Calculated properties

* C15H11CuN11 (P-1, #2): r2SCAN+rVV10 electrons per atom (filled shells, H 1s) 0.7, band centre from the valence band top (filled shells, H 1s) -6.35 eV
* MnGa12 (Im-3, #204): SevenNet-l3i5 (machine-learned potential) lowest optical phonon at the zone centre (negative if imaginary) 47.10 cm⁻¹
* SrIF (P4/nmm): hybrid DFT (HSE06) calculated least direct gap 5.53 eV
* tetragonal NaTaO3 (P4/mbm): DFT (r2SCAN) formation energy -2.89 eV per atom [measured: NaTaO3 (orthorhombic perovskite, Pnma): formation enthalpy -1378 kJ/mol (powder, 298 K, oxide melt solution calorimetry with thermochemical cycle)]
* NdRu2Si2 (I4/mmm): DFT (r2SCAN) mean Bader basin volume (Nd) 18.5 Å³, mean Bader basin volume (Ru) 19.4 Å³, mean Bader basin volume (Si) 14.6 Å³
* GeSi3 (I-42d), +3% uniaxial strain along [100]: hybrid DFT (HSE06) volume 21.0 Å³ per atom
* BaGeOF4 (Pbcm, #57), K incorporated on the Ba sublattice (K_Ba): r2SCAN with HSE06 band edges (remark: further charges may be stable) transition level above valence band (0/-1) 1.73 eV, transition level below conduction band (0/-1) 4.55 eV
* LiAcNH (P4/nmm, #129): DFT (r2SCAN) electron density of states mass 0.42 m_e, effective density of conduction states at 300 K 6.8e+18 per cm³, distance to the next conduction band 1.75 eV, hole mass 0.64 m_e, hole density of states mass 2.9 m_e, effective density of valence states at 300 K 1.2e+20 per cm³
* Hf6Fe16Si7 (Fm-3m, #225): DFT (r2SCAN) shear modulus 69.4 GPa, Young's modulus 182 GPa, Poisson ratio 0.31, density 9.30 g/cm³, hydrostatic bulk modulus 160 GPa, universal anisotropy index 0.00
* (001)-oriented CrAsTe surface (P213, #198), 9.4-Å-thick slab: DFT (PBEsol) surface energy 0.82 J/m²
* β-Ca3Al2N4, neutral N-site vacancy (V_N), μ_N at the N-rich limit: DFT (r2SCAN) formation energy 4.80 eV
* Ba3GeO5 (R3m, #160): DFT (r2SCAN) (remark: has imaginary modes) electronic permittivity 3.40, refractive index 1.84, birefringence 0.006, reflectance below the gap 0.088, electronic polarisability 18.4 Å³ per formula unit, highest polar longitudinal frequency 748 cm-1 [measured: Ba3GeO5 (tetragonal): refractive index 1.9 (at 589 nm, least principal value)]
* TmRhIn (P-62m, #189): DFT (r2SCAN) electrons per atom (filled shells, In 5p) 2.1, band centre from the Fermi level (filled shells, In 5p) -2.77 eV
* ScPt2Ge (P63/mmc, #194): DFT (r2SCAN) permittivity at 633 nm (ε1) 0.73, permittivity at 633 nm (ε2) 12
* WRhPt6 (I4/mmm, #139): DFT (r2SCAN) formation energy -0.20 eV per atom
* TiSn3O8 (Immm, #71): DFT (r2SCAN) net magnetic moment 0.00 μB per atom
* GdYBr3 (C2/m, #12): r2SCAN+rVV10 net magnetic moment 0.00 μB per atom
* K4SrCl6 (R-3c): r2SCAN + spin-orbit coupling r2SCAN gap with the coupling 5.81 eV
* hcp Mg: DFT (LDA) bulk modulus 40 GPa [measured: bulk modulus 32.5 GPa (hcp, powder, 300 K, in situ X-ray diffraction under pressure)]
* Li6GeO4Br2 (F-43m, #216): DFT (r2SCAN) electron density of states mass 0.47 m_e, effective density of conduction states at 300 K 8.1e+18 per cm³, distance to the next conduction band 2.29 eV, hole mass 16 m_e, hole density of states mass 32 m_e, effective density of valence states at 300 K 4.5e+21 per cm³
* Cs2Te2 (Pbam, #55), holes in the valence band: HSE06 + spin-orbit coupling highest power factor over relaxation time (with a coefficient of at least 100 microvolt per K, 300 K) 5.3 ×10¹⁰ W/(m K² s)
* Au4MnTe4 (I-42m, #121): DFT (PBEsol) formation energy 0.02 eV per atom
* MgTaSb (P4/nmm, #129): DFT (r2SCAN) density 8.549 g/cm³, mean distance to the nearest neighbour 2.896 Å, lattice constant a 4.226 Å, lattice constant c 7.112 Å, mean distance from the Ta site to its 12 nearest neighbours 2.988 Å
* Na6MnTe4 (P63mc), at 300 K: r2SCAN+rVV10 lattice thermal conductivity (a) 0.63 W/(m K), lattice thermal conductivity (b) 0.63 W/(m K), lattice thermal conductivity (c) 0.64 W/(m K)